Calculated properties

Rh1 Sn1 Y1 (Pnma) by r2SCAN meta-GGA -> N(E_F) with SOC 0.52 per eV per atom
Ga2 Ge1 Se1 (I-42d) by r2SCAN + SOC (remark: The undoped crystal's own electrons and holes change the coefficient by 10 μV/K or more up to 10¹⁸ per cm³ at 900 K, and the second set's often at heavier doping and lower temperature too. Those values hang on the gap, and on giving electrons and holes the same relaxation time. r2SCAN usually makes a gap too narrow. HSE06 gives these bands a gap of 1.14 eV) -> intrinsic σ/τ at 600 K 0.0029 ×10¹⁸ per Ω m s, intrinsic σ/τ at 900 K 0.063 ×10¹⁸ per Ω m s
Bi3 Ca7 O2 (Cmmm) by r2SCAN+rVV10 -> formation enthalpy -1.7 eV/atom
P63mc InN(10-10) on Pm-3m SrTiO3(100) by r2SCAN+rVV10 with HSE06 band edges (remark: this method missed its lab check) -> valence band lineup (InN measured from SrTiO₃) 0.69 eV, conduction band lineup (InN measured from SrTiO₃) -1.96 eV
LiTiNiAl (F-43m) by r2SCAN meta-GGA -> electron effective mass 1.80 mₑ
BaSr2LaRh (P4/mmm) by r2SCAN meta-GGA -> absorptive part of the interband relative permittivity at 3 eV 6.7, absorptive part of the interband relative permittivity at 5 eV 2.4
Bi2 Ca3 H1 Li1 (Pnma) by r2SCAN+rVV10 -> number of electrons in occupied 6s states per Bi atom 1.8, DOS-weighted average of E − E_VBM over occupied Bi 6s states -10.04 eV, number of electrons in occupied 6p states per Bi atom 5.0, DOS-weighted average of E − E_VBM over occupied Bi 6p states -1.42 eV, number of electrons in occupied 1s states per H atom 1.6, DOS-weighted average of E − E_VBM over occupied H 1s states -3.78 eV
chalcopyrite silver aluminum ditelluride, at 8 GPa by WC -> theoretical E_g 1.5 eV; vs observed: AgAlTe2 (I-42d) at ambient pressure: band gap = 2.3 eV
Cu1 Lu3 O6 (P-1) by r2SCAN meta-GGA -> G 75.7 GPa, Young's modulus E 197 GPa, Poisson ratio 0.30, density ρ 9.33 g/cm^3, hydrostatic bulk modulus 164 GPa, universal anisotropy 0.78
At3 K1 Rb2 (P-3m1) by r2SCAN+rVV10 -> absolute value of eQV_zz/h at the potassium nucleus 0.330 MHz, position of the highest-frequency peak in the potassium NQR spectrum 0.165 MHz
cubic Mo₃Ge(111)/monoclinic Y₂SiO₅(10-1) junction by r2SCAN+rVV10 (remark: this method failed a lab check: work of separation) -> interface separation energy 1.88 J m⁻²
S3 Sb1 Sc1 (P2₁/m) by r2SCAN+rVV10 -> nearest-neighbour bond length d(Sb–S) 2.50 angstrom, nearest-neighbour bond length d(Sc–S) 2.57 angstrom
Ba1 Ir2 Zn1 (R-3m) by r2SCAN meta-GGA -> average interband contribution to Im(ε) in the 800–2500 nm range 37
Co1 O8 S2 Sr1 (R-3) by r2SCAN+U -> 300 K effective density of valence-band states N_V 8.1e+20 cm^-3, energy separation to the next valence band of the same spin 0.03 eV, depth of the opposite-spin valence-band top below the VBM 0.22 eV
As1 Mn2 Te2 (R-3m) by r2SCAN+rVV10 -> size of the spin moment per manganese atom with spin-orbit interaction included 3.84 Bohr magnetons, size of the spin moment per arsenic atom with spin-orbit interaction included 0.19 Bohr magnetons, size of the spin moment per tellurium atom with spin-orbit interaction included 0.17 Bohr magnetons, total spin magnetic moment with spin-orbit coupling 7.26 μB per formula unit
Ga1 In2 Pd1 Pt2 Zr3 (Amm2), (010)-oriented surface, terminated by half a layer of ZrPdGa over In by r2SCAN meta-GGA -> vacuum work function 4.1 eV
In6 Mg5 Sn1 (Immm) by r2SCAN meta-GGA -> free-carrier plasma frequency 7.20 eV, square root of the mean-square Fermi velocity 11.0 ×10⁵ m/s, figure of merit ρ_0λ 11.0 ×10⁻¹⁶ Ω m², minimum plasma frequency 6.52 eV, Drude plasma energy (maximum over directions) 7.53 eV, figure of merit ρλ along the optimal transport axis 10.1 ×10⁻¹⁶ Ω m²
Ba2CaCu2HgO6 (P4/mmm) by r2SCAN+U -> number of electrons in occupied 5p states per Ba atom 5.9, DOS-weighted average of E − E_VBM over occupied Ba 5p states -11.68 eV, number of electrons in occupied 3d states per Cu atom 9.2, DOS-weighted average of E − E_VBM over occupied Cu 3d states -4.00 eV, number of electrons in occupied 5d states per Hg atom 9.6, DOS-weighted average of E − E_VBM over occupied Hg 5d states -7.80 eV
Ba3MgO4 (Cmmm) by SOGGA -> lowest zone-center optical phonon frequency (negative if imaginary) -191.1 1/cm, ε_∞ (isotropic average) 4.396, directionally averaged long-wavelength refractive index 2.097
Ca1 O4 V2 (P1) by HSE06 hybrid DFT -> largest absolute integrated magnetization in any V atomic sphere 1.52 Bohr magnetons; vs observed: Ca1 O4 V2 (antiferromagnetic low-temperature phase, P21/c): ordered moment = 1.06 μB (for V, neutron powder diffraction)
VMo6 (R-3m) by r2SCAN meta-GGA -> minimum Mo–Mo interatomic distance 2.68 angstrom, nearest-neighbour bond length d(V–Mo) 2.70 angstrom
Mn7 Pd9 (I4/mmm) by r2SCAN meta-GGA -> formation enthalpy -0.5 eV/atom
Ir1 Pt3 Sc2 Sn4 (P-4m2) by r2SCAN meta-GGA -> absorptive part of the interband relative permittivity at 3 eV 13, absorptive part of the interband relative permittivity at 5 eV 7.8
Na2 Pb2 Se2 Te1 (R3m) by r2SCAN+rVV10 -> acceptor ionisation energy in the hydrogen-like model 4.4 meV, effective Bohr radius of a hydrogenic acceptor 22.2 angstrom, hydrogenic donor ionization energy E_D 1.1 meV, hydrogenic donor radius 98.4 angstrom, total (electronic + ionic) dielectric constant ε_0 for screening of a point charge 71.0